Calculated properties

According to DFT (r2SCAN), the (110) surface of Cu₂In₂O₅ in Pna2₁ (O-terminated, with Cu, InO (out of In₂O) and InO₃ beneath) has a surface energy per unit area of 1.18 J/m2.
According to DFT (r2SCAN), Sr₂Cu₂ZnO₂S₂ in I4/mmm has a maximum phonon frequency of 633 cm⁻¹, a maximum ω_LO(Γ) of 566 cm⁻¹, a centroid of the phonon DOS of 197 cm⁻¹, a Debye characteristic temperature from the first moment of the phonon spectrum of 379 K, a largest frequency gap in the phonon band structure of 0 cm⁻¹ and a zero-point vibrational energy of 36.7 meV atom⁻¹.
At the DFT (r2SCAN) level, Y₂Pd₃AlGe₄ in P4̄m2 shows a plasma frequency of 4.03 eV, an RMS Fermi velocity of 7.42 ×10⁵ m/s, a resistivity–mean free path product (ρλ) of 23.1 ×10⁻¹⁶ Ω m², a lowest free-carrier plasma energy of 2.06 eV, a maximum Drude plasma frequency of 4.72 eV and a product of bulk resistivity and mean free path (ρ_0λ) along the optimal axis of 17.3 ×10⁻¹⁶ Ω m².
At the r²SCAN with HSE06 band edges level, a native zirconium interstitial in Sr₂Zr₃O₈ in C2/m shows an E_ZPL (hole capture, initial charge +3) of 3.94 eV, a Franck-Condon shift d_FC for capture of a hole by a center of charge +3 of 1.16 eV, a peak emission energy E_em for hole capture at charge +3 (if radiative) of 2.78 eV and a PL FWHM (300 K, hole capture, initial charge +3) of 0.68 eV.
According to HSEsol, Nb6PtSn in Pm-3 has a calculated energy gap of 0.00 eV.
According to HSE06 + spin-orbit coupling, holes in SiP2Se6 in R3 has a maximum power factor per unit relaxation time (PF/τ) at room temperature of 29 ×10¹⁰ W/(m K² s), a maximum power factor per unit relaxation time (PF/τ) at 600 K of 40 ×10¹⁰ W/(m K² s) and a maximum power factor per unit relaxation time (PF/τ) at 900 K of 48 ×10¹⁰ W/(m K² s).
According to r²SCAN+rVV10, SrYO in C2/m has an energy above hull (E_hull) of 77 meV atom⁻¹, a cohesive energy of 5.15 eV/atom and a density ρ of 3.29 g/cm^3.
At the r²SCAN+U level, Li₃MnV(PO₄)₃ in P1̄ shows a principal EFG component V_zz at the Mn site of 1.85 ×10²¹ V/m², an EFG asymmetry (Mn) of 0.26, an unsigned quadrupole coupling constant (QCC) of Mn of 14.7 MHz, a frequency of the uppermost Mn NQR line of 4.36 MHz, a principal EFG component V_zz at the V site of 7.56 ×10²¹ V/m² and an EFG asymmetry (V) of 0.14.
At the HSE06+BSE level, AgAlSiSe4 in I-4 (-2% uniaxial strain along [001]) shows a n at 589 nm including e–h interaction of 2.833.
At the r²SCAN+rVV10 level, Sr₂BiGaSe₅ in Cmc2₁ shows an elastic stiffness constant C11 of 95.1 GPa, an elastic stiffness constant C12 of 27.2 GPa, an elastic stiffness constant C13 of 32.7 GPa, an elastic stiffness constant C22 of 61.4 GPa, an elastic stiffness constant C23 of 36.2 GPa and an elastic stiffness constant C33 of 60.9 GPa.
According to r²SCAN+rVV10, HgC₄N₂H₄Cl₂ in Imma has an atomic volume of 12.8 A^3/atom. Measurements on it find a volume of 13.50 Å³/atom (293 K, diffraction).
At the vdW-DF2 level, Cs₂GeCl₅Br in I4mm shows a bulk modulus of 15 GPa.
At the DFT (r2SCAN) level, Sc₆Si₂PSe₃ in C2/m shows an interband contribution to ε_2 at 0.5 eV of 1.9, an interband contribution to ε_2 at 0.75 eV of 5.5, an interband contribution to ε_2 at 1 eV of 10, an interband contribution to ε_2 at 1.25 eV of 13, an interband contribution to ε_2 at 1.5 eV of 15 and an interband contribution to ε_2 at 2 eV of 13.
According to r²SCAN+U, MnH₂Se₂O₈ in P2₁/c has a bulk modulus of 27 GPa.
At the hybrid DFT (HSE06) level, K₂LiNbO₄ in P2₁/c shows a formation energy from the elements of -2.32 eV/atom.
According to DFT (r2SCAN), Rb₂K₃TeO₆ in C2/m has a magnetization of 0.052 T and a spin polarisation at the Fermi level of -100 %.
According to r²SCAN+rVV10 shifted to the HSE06 gap, C₃H₅N₅ in P2₁/c has a n(0) of 1.71, an electronic part of the relative permittivity (ε_el) of 2.91, a refractive index at a wavelength of 589 nm of 1.73, a double refraction at long wavelengths of 0.243, a double refraction for 589 nm light of 0.262 and a reciprocal dispersive power of 41.
According to PBEsol + spin-orbit coupling, Ni2PdSb6 in P-31m has a superconducting T_c for a Coulomb pseudopotential of 0.10 of 0.00 K and a superconducting T_c for a Coulomb pseudopotential of 0.16 of 0.00 K.
At the DFT (r2SCAN) level, Ba₂Zn₂GeSn in P6̄m2 (under uniaxial strain of -3% in the [0001] direction) shows a lattice parameter a of 4.595 Å, a lattice parameter c of 9.610 Å, a density ρ of 5.639 g/cm^3, a mean nearest-neighbour distance of 2.944 Å, a shortest bond length from Zn to its first coordination sphere of 2.653 Å and a longest Zn bond length in the first coordination shell of 2.653 Å.
According to DFT (r2SCAN), TlPb2NpO8 in Cmmm has a magnetic moment on the neptunium atom of 1.10 μB.
According to r²SCAN+rVV10, Rb₃SmSc₂Te₆ in C2/m has a nearest-neighbour bond length d(Sc–Te) of 2.97 Å, a nearest-neighbour bond length d(Sm–Te) of 3.12 Å and a nearest-neighbour bond length d(Rb–Te) of 3.53 Å.
According to r²SCAN+rVV10, TlBaAsS4 in P21/m has an energy above hull (E_hull) of 3 meV atom⁻¹, a cohesive energy of 3.81 eV/atom, a density ρ of 4.70 g/cm^3 and a spin-orbit-corrected formation energy per atom of -0.941 eV/atom.
According to DFT (r2SCAN), KCaCd₂F₈ in Pmmm has a magnetization of 0.068 T.
At the Boltzmann equation in r²SCAN, with Sn's mass set to 174 level, CdSnAsP in I212121 (temperature: 300, mass of: Sn, mass: 174.0) shows a relative coherence contribution to the lattice thermal conductivity at room temperature (BTE, r2SCAN, one element's mass changed) of 0.42 %, a four-phonon scattering fraction for heat-carrying modes at room temperature from the Boltzmann transport equation with r2SCAN and an altered atomic mass for one element of 23.8 %, a mean free path above which phonons carry half of the heat at room temperature (Boltzmann transport equation, r²SCAN, altered mass for one element) of 410.0 nm, a κ_ph,a (300 K, r2SCAN BTE, modified mass for one atomic species) of 13.76 W/(m K), a κ_l,b (300 K, BTE, r2SCAN, mass substitution on one element) of 14.59 W/(m K) and a c-axis lattice thermal conductivity at room temperature from the Boltzmann transport equation in r2SCAN with the atomic mass of one element altered of 14.71 W/(m K).
According to r²SCAN shifted to the HSE06 gap, Sr2V2O7 in C2/m has an absorption threshold for vertical transitions at α = 1 μm⁻¹ of 5.08 eV, a calculated absorption onset energy minus bandgap of 0.19 eV, an absorption threshold for vertical transitions at α = 10 μm⁻¹ of 5.13 eV, a direct absorption coefficient at 589 nm of 0.00 per μm and a photovoltaic efficiency limit of a 0.5 μm film from direct optical transitions of 0.0 %.
At the hybrid DFT (HSE06) level, AmOBr in P4/nmm shows a calculated direct gap E_g^dir of 2.29 eV.
According to DFT (r2SCAN), Ca₃RuIn₃Sn₂ in P6̄2m has a nearest-neighbour bond length d(Ru–In) of 2.82 Å, a nearest-neighbour bond length d(In–Sn) of 3.06 Å and a nearest-neighbour bond length d(Ca–Ru) of 3.08 Å.
At the an optimally tuned hybrid (PBE-based) level, Cu₂WSe₄ in I4̄2m shows a tuned short-range Fock exchange fraction α of 23.8 % and a WF spread Ω for the orbital used to tune the hybrid of 2.72 Å².
At the DFT (r2SCAN) level, RaAg₂GeS₄ in I4̄2m shows a principal EFG component V_zz at the Ag site of 10.7 ×10²¹ V/m², an EFG asymmetry (Ag) of 0.00, a principal EFG component V_zz at the Ra site of -3.13 ×10²¹ V/m², an EFG asymmetry (Ra) of 0.00, a principal EFG component V_zz at the Ge site of 0.59 ×10²¹ V/m² and an EFG asymmetry (Ge) of 0.00.
According to DFT (r2SCAN), GdNiCuSi2 in I-4m2 has a Gd 5d partial density of states at the Fermi level per eV per Gd atom of 0.39, a Gd 4f partial density of states at the Fermi level per eV per Gd atom of 0.034, a Ni 3d partial density of states at the Fermi level per eV per Ni atom of 0.45, a Cu 3d partial density of states at the Fermi level per eV per Cu atom of 0.11 and a Si 3p partial density of states at the Fermi level per eV per Si atom of 0.25.
According to rev-vdW-DF2, Sr2LiSi in Amm2 has a formation energy from the elements of -0.19 eV/atom.
At the r²SCAN+SOC level, TiTa₂W₃ in P3̄m1 shows a formation energy from the elements of -0.03 eV/atom.